Compound; Symmetry; expt.; Functional; Calculated band gap [eV]
monoclinic Li3LaU2Se6; C2/m; -; r²SCAN; 0.08
tetragonal CdZn3S4; I-42m; Cd0.25Zn0.75S (alloy, P63mc): band gap 3.2 eV (film, optical absorption); PBEsol; 1.71